CdGe8Se2 (space group P-3m1); r2SCAN+rVV10; average volume per atom 23.5 A^3/atom
InB3N4 (space group Cm, no. 8); rev-vdW-DF2; average volume per atom 10.2 A^3/atom
InGa4P5 (space group R3m), +1% uniaxial strain along [0001]; MACE-MPA-0 (machine-learned potential); average volume per atom 22.2 A^3/atom
gallium niobate (space group I4_1md, no. 109); r2SCAN+rVV10; average volume per atom 10.8 A^3/atom [lab value: GaNbO4 (C2): volume = 12.59 Å³/atom (diffraction)]